zinc-blende MgS by r2SCAN+rVV10 → calculated direct gap E_g^dir 4.12 eV
Y8InSn5 (I-4) by DFT (r2SCAN) → resistivity × MFP, worst axis 53.7 ×10⁻¹⁶ Ω m²
InCr4Se8 (F-43m) by hybrid DFT (HSE06) → calculated energy gap for one spin direction 1.17 eV
orthorhombic PbHfO3 (Pbam) by r2SCAN shifted to the HSE06 gap → n(0) 2.31, clamped-ion dielectric permittivity ε(∞) 5.32, refractive index at 589 nm 2.38, long-wavelength Δn 0.024, refractive-index anisotropy at 589 nm 0.028, V_d 23
Sr (Fm-3m) by vdW-DF2 → cell volume per atom 54.4 Å^3/atom; vs experimental value: volume 56.32 Å³/atom (diffraction)
InGa4 (Fmmm) by DFT (r2SCAN) → V_zz at the In nucleus -1.85 ×10²¹ V/m², EFG asymmetry parameter η at the In site 0.71, modulus of the indium nuclear quadrupole coupling e²Qq/h 34.5 MHz, highest In NQR frequency 5.51 MHz
MgPd3O7 (R-3) by hybrid DFT (HSE06) → calculated direct gap E_g^dir 3.04 eV
MoIr3 (P63/mmc), +1.2% biaxial strain in the (11-20) plane by DFT (r2SCAN) (remark: without LO-TO splitting) → highest Γ-point phonon frequency 206 1/cm
amorphous Hf-Ba-O (cation ratio Hf:Ba = 80:20) by r2SCAN+rVV10 (remark: a learned potential made the glass) → dielectric constant (electronic part) 4.03, static dielectric constant 18.1
C18H20N4NiO6 (P-1) by r2SCAN+rVV10 → N 2p electron count per atom (filled states) 3.7, occupied N 2p band center relative to the valence band maximum -6.02 eV, H 1s electron count per atom (filled states) 0.6, occupied H 1s band center relative to the valence band maximum -6.73 eV, Ni 3d electron count per atom (filled states) 8.3, occupied Ni 3d band center relative to the valence band maximum -1.46 eV
KH2PO4 (Fdd2) by DFT (r2SCAN) → V_zz at the K nucleus -1.02 ×10²¹ V/m², EFG asymmetry parameter η at the K site 0.84, modulus of the potassium nuclear quadrupole coupling e²Qq/h 1.48 MHz, highest K NQR frequency 0.823 MHz, V_zz at the H nucleus 1.88 ×10²¹ V/m², EFG asymmetry parameter η at the H site 0.13
Sr3(BO3)P (P63/mmc), N on O's site by DD-RSH-CAM (remark: further charges may be stable) → acceptor level (0/1-) above E_v 1.21 eV, acceptor level (0/1-) below E_c 2.36 eV